{"compound": "MnFeF5·2H2O", "space_group": "Imma", "method": "r2SCAN+U", "E_above_hull [meV atom⁻¹]": 0.0, "density ρ [g/cc]": 2.92}
{"compound": "1L-HfSe2 contacted by Ru(0001)", "method": "r2SCAN+rVV10", "ideal work of separation (unrelaxed) [J m⁻²]": 1.391, "height of the monolayer above the substrate surface [angstrom]": 2.344, "contact work function [eV]": 5.068, "vacuum level shift on adding the 2D layer [eV]": -0.206}
{"compound": "A15 V3Sn", "space_group": "Pm-3n", "method": "r2SCAN", "formation energy from the elements [eV per atom]": -0.11, "experiment": "formation enthalpy -66.9 kJ/mol (cubic, 298 K)"}
{"compound": "NaV2Br6", "space_group": "C2/m", "method": "HSE06", "calculated band gap E_g [eV]": 1.09}
{"compound": "Eu4As2O", "space_group": "I4/mmm", "method": "r2SCAN+rVV10", "Eu 5d partial density of states at the Fermi level per eV per Eu atom": 0.044, "Eu 4f partial density of states at the Fermi level per eV per Eu atom": 0.087, "As 4s partial density of states at the Fermi level per eV per As atom": 0.003, "As 4p partial density of states at the Fermi level per eV per As atom": 0.021, "O 2p partial density of states at the Fermi level per eV per O atom": 0.017}
{"compound": "Zn3MnTe4", "space_group": "P-43m", "system": "600 K", "method": "r2SCAN+rVV10", "3rd-order/2nd-order force ratio in percent for thermal displacements with classical statistics": 30, "4ph percentage of the scattering rate of heat-carrying modes": 36, "100 × κ_C/(κ_P + κ_C)": 3}
{"compound": "CsRb3Hg2Sn2", "space_group": "Pm", "method": "r2SCAN", "cell volume per atom [Å³ per atom]": 43.1}
{"compound": "Ba2LaAg2TaO8", "space_group": "P4/mmm", "method": "HSE06", "calculated band-gap energy (incl. SOC) [eV]": 0.00}
{"compound": "Ni3Sn", "space_group": "P63/mmc", "method": "PBEsol + SOC", "ω_p [eV]": 4.0, "rms Fermi velocity [×10⁶ m/s]": 0.37, "electron–phonon coupling-weighted log-average phonon energy ħω_log [meV]": 18, "α²F(ω)/ω-weighted RMS phonon energy [meV]": 20, "Eliashberg function moment 2∫ω α²F(ω) dω [meV²]": 61, "energy below which phonons contribute 50% of the EPC constant λ [meV]": 19}
{"compound": "wolframite-type ScNbO4", "system": "Nb(i)", "method": "HSE06", "remark": "further charges may be stable", "(5+/3+) transition level above the valence band [eV]": 2.83, "(5+/3+) transition level below the conduction band [eV]": 2.38, "(3+/2+) triple donor level above the valence band [eV]": 3.33, "(3+/2+) triple donor level below the conduction band [eV]": 1.87, "(2+/+) double donor level above the valence band [eV]": 3.48, "(2+/+) double donor level below the conduction band [eV]": 1.73}
{"compound": "CdZn5Se4Te2", "space_group": "P31m", "method": "SevenNet-l3i5 (machine-learned potential)", "cell volume per atom [Å³ per atom]": 26.6}
{"compound": "ZrSe5", "space_group": "Cmcm", "method": "r2SCAN+rVV10", "bulk-to-shear modulus ratio": 2.15, "speed of sound (longitudinal) [km/s]": 3.09, "shear wave velocity [km/s]": 1.65, "mean acoustic wave velocity [km/s]": 1.85, "θ_D [K]": 185, "theoretical minimum κ_L [W m⁻¹ K⁻¹]": 0.40}
{"compound": "Cu2CdSnS2Te2", "space_group": "C2", "method": "LDA", "remark": "doubtful: the gap is so narrow that the bands may be crossed or inverted", "calculated band gap E_g [eV]": 0.02}
{"compound": "wurtsalt ZnZrN2", "space_group": "P3m1", "system": "C(N), Wyckoff position 1c (2/3, 1/3, 0.19), in equilibrium with the host's decomposition products", "method": "r2SCAN with HSE06 band edges", "remark": "further charges may be stable", "E_form at the VBM (q = 0) [eV]": 2.85, "E_form at the VBM (q = -1) [eV]": 3.55}
{"compound": "Pnnm RuP2(010) on I-42d CuInSe2(103)", "method": "r2SCAN+rVV10 with HSE06 band edges", "ΔE_v (RuP2 relative to CuInSe2) [eV]": -0.367, "ΔE_c (RuP2 relative to CuInSe2) [eV]": -0.0631}
{"compound": "scrutinyite-type SnO2", "method": "SevenNet-l3i5 (machine-learned potential)", "cell volume per atom [Å³ per atom]": 12.4, "experiment": "SnO2 (P42/mnm): volume 11.92 Å³/atom (diffraction)"}